Calculated properties

## Al2SbP (I-42d)
HSE06+D3 results
total magnetic moment per atom: 0.00 μ_B/atom

## ZnP2 (P41212)
G₀W₀@r²SCAN results
computed G₀W₀ quasiparticle band gap: 2.24 eV
measured: band gap 2.21 eV (optical spectra)